Computed values

We ran r2SCAN+rVV10 on SeTeZr in P3̄m1 and found that its volume per atom is 28.1 Å³ per atom. When Ca₂Cl₇Cs₂In in I4/mmm is calculated with r2SCAN+rVV10, the volume per atom is 32.5 Å³ per atom. When F₆Fr₂NaTi in C2/m is calculated with r2SCAN+U, the volume per atom is 18.3 Å³ per atom. We ran LDA on Al₃PdRu₂ in Cmmm and found that its volume per atom is 13.1 Å³ per atom. We ran HSE06 on Ag₂₄As₆CO₃₂S in R3 and found that its volume per atom is 14.6 Å³ per atom. We ran r2SCAN on MgPdPt₁₄ in P4/mmm and found that its volume per atom is 15.2 Å³ per atom. We ran r2SCAN+rVV10 on C₁₄H₁₀MnN₆O₄ in Cc and found that its volume per atom is 11.3 Å³ per atom. We ran PBEsol on LaMn₆P₈Rh₆Sc in P6̄m2 and found that its volume per atom is 12.9 Å³ per atom. When spinel ZnGa2O4 in Fd-3m is calculated with r2SCAN, the volume per atom is 10.4 Å³ per atom. When Cs₃H₃S₂Se in P1̄ is calculated with HSE06, the volume per atom is 33.0 Å³ per atom. When Pt₂TiZn in I4/mmm is calculated with r2SCAN, the volume per atom is 14.7 Å³ per atom. We ran PET-MAD-S 1.6+D3(BJ) (machine-learned potential) on IIrTe in P3m1 and found that its volume per atom is 27.4 Å³ per atom. We ran WC on AgAuIn₄ in P4/mmm and found that its volume per atom is 23.4 Å³ per atom. When Br₄KRb₂Tl in P2/m is calculated with r2SCAN+SOC, the volume per atom is 39.0 Å³ per atom. When SrIn2O4 in Pnma (+0.8% biaxial strain in the (001) plane) is calculated with PBEsol, the volume per atom is 13.3 Å³ per atom. When unstrained SrIn2O4 (Pnma) is measured, the volume is 13.10 Å³/atom (diffraction). When GaLa₄Rh₃ in Pmm2 is calculated with r2SCAN, the volume per atom is 24.7 Å³ per atom. We ran r2SCAN+U+rVV10 on MnMoO₆Te in P2₁2₁2 and found that its volume per atom is 13.3 Å³ per atom. When Ag₂GeS₂Se₂Sr in P2₁2₁2 is calculated with HSE06, the volume per atom is 24.6 Å³ per atom. We ran PBEsol on Al₄As₆BGa in Cm and found that its volume per atom is 21.1 Å³ per atom. When CaO₅Ru₂ in Immm is calculated with r2SCAN, the volume per atom is 10.5 Å³ per atom. We ran GFN1-xTB (tight binding) on Al₅As₃InP₃ in P3m1 and found that its volume per atom is 22.3 Å³ per atom. When MnO₄Zn₃ in P4̄3m is calculated with r2SCAN+rVV10, the volume per atom is 12.0 Å³ per atom. We ran LDA on Ga2Al4P3As3 in Pmm2 and found that its volume per atom is 21.2 Å³ per atom. We ran r2SCAN+rVV10 on As₃K₅Pb₃ in Pnma and found that its volume per atom is 34.9 Å³ per atom. When Cu₂PbSe₂SiTe₂ in C2 is calculated with optB86b-vdW+U, the volume per atom is 25.0 Å³ per atom. When Au₄Ta in I4/mmm is calculated with PBEsol, the volume per atom is 17.0 Å³ per atom. When B₄Ir₂Ti in Immm is calculated with MACE-MPA-0 (machine-learned potential) (remark: doubtful: it relaxed to a cell whose proportions differ from the given one's by over 8%), the volume per atom is 9.6 Å³ per atom. We ran r2SCAN+rVV10 on In3AsTeSe2 in Cm and found that its volume per atom is 31.0 Å³ per atom. We ran r2SCAN on Mg7Ag2In in P3m1 and found that its volume per atom is 22.4 Å³ per atom. We ran r2SCAN+rVV10 on Cs₂KP in P6₃/mmc and found that its volume per atom is 40.5 Å³ per atom. When As₃GaIn₃Sb in Amm2 (+2.4% (100) biaxial strain) is calculated with PBEsol, the volume per atom is 29.2 Å³ per atom. When AgInSn in P4₂/mmc is calculated with optB86b-vdW, the volume per atom is 24.8 Å³ per atom.